Computed values

Calculations on MnInTiS₃ [Cmcm, no. 63] with r2SCAN yield a magnetic moment of 0.00 μB/atom.

Calculations on BaPd₂O₄ [I4₁/a, no. 88] with r2SCAN yield a resistivity times mean free path along worst axis of 33.1 ×10⁻¹⁶ Ω m² and a spin polarisation of current of -98 %.

Calculations on W₄ZnGeC₂ [P6̄m2, no. 187] with PET-OMAD-S (machine-learned potential) (remark: without LO-TO splitting) yield a highest zone-center phonon of 654 cm-1.

Calculations on CaHfS₃ (calcium hafnium sulfide) [Pnma, no. 62] with r2SCAN + SOC yield a undoped conductivity over relaxation time (900 K) of 0.00012 ×10¹⁸ per Ω m s.

With r2SCAN+rVV10, we obtain for InSnSe₃ [P1̄, no. 2] a states at the Fermi level of 0.24 per eV per atom.

With r2SCAN, we obtain for the (102) surface of KCuZnTe2 [I-4m2] a surface energy of 0.23 J/m2.

With HSE06, we obtain for VO2 [Fd-3m] a calculated least direct gap of 1.24 eV, a density of 2.05 g/cm³ and an energy above competing phases of 84 meV/atom. Experiment gives VO2 (P21/c) a density of 4.65 g/cm³ (specific gravity).

With r2SCAN+U, we obtain for TiV₂O₄ [Pnma, no. 62] a bulk modulus of 119 GPa.

Calculations on AlB2-type TiB2 [P6/mmm] with r2SCAN yield a field gradient Vzz (Ti) of 2.01 ×10²¹ V/m², a field gradient's asymmetry (Ti) of 0.00, a quadrupole coupling size (Ti) of 12.0 MHz, a highest NQR line (Ti) of 2.57 MHz, a field gradient Vzz (B) of 0.29 ×10²¹ V/m² and a field gradient's asymmetry (B) of 0.00. Experimentally, TiB2 (P6/mmm) has a quadrupole coupling of 12.34 MHz (for Ti, for ⁴⁹Ti, at room temperature, by nuclear magnetic resonance).

Calculations on C₈H₁₈N₃S₃V [P2₁, no. 4] with r2SCAN+rVV10 yield an electron effective mass of 17.00 m_e.

With r2SCAN, we obtain for HfVIr [Imma, no. 74] a formation energy of -0.78 eV/atom.

With r2SCAN+D3(BJ), we obtain for ordered Ti₀.₈Zr₀.₂Te₂ [P3̄m1, no. 164] a volume of 27.6 Å³/atom.

Calculations on Sc₂Ni₃Rh₃ [Pmmm, no. 47] with r2SCAN + SOC yield a spin magnetisation of 0.26 T.

With r2SCAN+rVV10, we obtain for AgInSnSe₃ [Cmcm, no. 63] a mean Bader charge (Ag) of 0.22 e, a mean Bader charge (In) of 1.23 e, a mean Bader charge (Sn) of 0.91 e and a mean Bader charge (Se) of -0.79 e.

Calculations on NaLa₂Sb₃O₁₁ [Pn3̄, no. 201] with r2SCAN yield a density of 6.35 g/cm³, an energy above competing phases of 53 meV/atom and a cohesive energy of 5.11 eV/atom.

Calculations on Zn2TeSe [P-4m2] with r2SCAN yield a band edge's slope at 300 K (valence edge at a fixed lattice) of 0.15 meV/K, a band edge's zero point shift (valence edge at a fixed lattice) of 25 meV and a band edge's shift at 300 K (valence edge at a fixed lattice) of 58 meV.

With r2SCAN, we obtain for YGeSbTe₄ [Pnma, no. 62] a density of 5.53 g/cm³, an energy above competing phases of 57 meV/atom and a cohesive energy of 3.42 eV/atom.

Calculations on O on N's site in AgC3N2H6S [P-1] (site 2i at 0.4 0.26 0.93) with r2SCAN+rVV10 with HSE06 band edges (remark: further charges may be stable) yield a transition level above valence band (+1/-1) of 2.24 eV and a transition level below conduction band (+1/-1) of 2.17 eV.

With r2SCAN+rVV10, we obtain for Cs₂Pd₃S₄ [Fmmm, no. 69] a mean Bader basin volume (Cs) of 35.5 Å³, a mean Bader basin volume (Pd) of 18.9 Å³ and a mean Bader basin volume (S) of 26.4 Å³.

With PBEsol, we obtain for Sb5AlN3As3 [P3m1] a formation energy of 0.24 eV/atom.

With r2SCAN, we obtain for amorphous W62B38 (remark: a learned potential made the glass; this method failed its lab check) a total thermal conductivity (100 K) of 1.85 W/(m K), a total thermal conductivity (150 K) of 2.62 W/(m K), a total thermal conductivity (200 K) of 3.37 W/(m K), a total thermal conductivity (250 K) of 4.12 W/(m K), a total thermal conductivity (400 K) of 6.46 W/(m K) and a total thermal conductivity (500 K) of 8.07 W/(m K).

Calculations on Pd₃Zn₅ [Cmmm, no. 65] with r2SCAN yield a volume of 14.0 Å³/atom.

Calculations on Gd3ONSe2 [C2/m] with r2SCAN yield a shear modulus of 42.3 GPa, a Young's modulus of 107 GPa, a Poisson ratio of 0.26, a density of 7.30 g/cm³, a hydrostatic bulk modulus of 69.4 GPa and a universal anisotropy index of 1.0.

With HSE06 + SOC, we obtain for n-type conduction in BiCuPtS₃ [P2₁2₁2₁, no. 19] a Seebeck coefficient at 900 K (doping 1e+18 per cm³) of -404 μV/K, a Seebeck coefficient at 900 K (doping 1e+19 per cm³) of -452 μV/K, a Seebeck coefficient at 900 K (doping 1e+20 per cm³) of -268 μV/K and a Seebeck coefficient at 900 K (doping 1e+21 per cm³) of -115 μV/K.